Computed values

ScGaMgO4 (R3m, #160) was studied in PBEsol, where its elastic tensor component C33 equals 239.3 GPa, its elastic tensor component C44 equals 73.43 GPa, its Poisson's ratio (Voigt–Reuss–Hill average) equals 0.322, its aggregate compressional wave velocity V_P equals 7.752 km/s, its transverse elastic wave velocity in the polycrystal equals 3.977 km/s and its elastic Debye temperature θ_D equals 591.9 K.
Measurements on Ni3Al (Pm-3m) find a C44 of 124 GPa (single crystal). Within vdW-DF-cx, γ′-Ni3Al (Pm-3m) is found to have an elastic tensor component C33 of 268 GPa, an elastic tensor component C44 of 141 GPa and an elastic tensor component C66 of 141 GPa.
C15 ZrMo2 (Fd-3m, #227) was studied in OFR2, where its elastic tensor component C33 equals 275 GPa, its elastic tensor component C44 equals 69.8 GPa and its elastic tensor component C66 equals 69.8 GPa.
Experiment gives NdB6 (Pm-3m) a C44 of 59 GPa (single crystal, 200 K, ultrasonic). Within RPBE, NdB6 (Pm-3m) is found to have an elastic tensor component C33 of 444 GPa, an elastic tensor component C44 of 62.7 GPa and an elastic tensor component C66 of 62.7 GPa.
In the lab, PtSn4 (orthorhombic PtSn4-type, Ccce) shows a Debye temperature of 210 K (single crystal, calorimetric, specific heat). PtSn4 (P3121, #152) was studied in r2SCAN, where its elastic tensor component C33 equals 111.1 GPa, its elastic tensor component C44 equals 33.67 GPa, its Poisson's ratio (Voigt–Reuss–Hill average) equals 0.322, its aggregate compressional wave velocity V_P equals 3.489 km/s, its transverse elastic wave velocity in the polycrystal equals 1.788 km/s and its elastic Debye temperature θ_D equals 205.9 K.
Ni2Ga2Si (P-3m1, #164) was studied in PBEsol, where its elastic tensor component C33 equals 307.3 GPa, its elastic tensor component C44 equals 79.28 GPa, its Poisson's ratio (Voigt–Reuss–Hill average) equals 0.284, its aggregate compressional wave velocity V_P equals 5.994 km/s, its transverse elastic wave velocity in the polycrystal equals 3.292 km/s and its elastic Debye temperature θ_D equals 465.2 K.
CrP2 (P63/mmc) was studied in PBEsol, where its elastic tensor component C33 equals 485.5 GPa, its elastic tensor component C44 equals 101.3 GPa, its Poisson's ratio (Voigt–Reuss–Hill average) equals 0.288, its aggregate compressional wave velocity V_P equals 7.473 km/s, its transverse elastic wave velocity in the polycrystal equals 4.074 km/s and its elastic Debye temperature θ_D equals 561.1 K.
Within PBEsol, BaMgS2O8 (P-3m1, #164) is found to have an elastic tensor component C33 of 87.25 GPa, an elastic tensor component C44 of 38.01 GPa, a Poisson's ratio (Voigt–Reuss–Hill average) of 0.266, an aggregate compressional wave velocity V_P of 5.830 km/s, a transverse elastic wave velocity in the polycrystal of 3.293 km/s and an elastic Debye temperature θ_D of 452.6 K.